DFT results

r2SCAN+U predicts that CrMoO4 (Cmmm) has a volume of 10.6 Å³/atom. DFT-PBEsol predicts that BCo (P-6m2) has a volume of 8.1 Å³/atom. Experimentally, BCo (Pnma) has a volume of 7.86 Å³/atom (diffraction).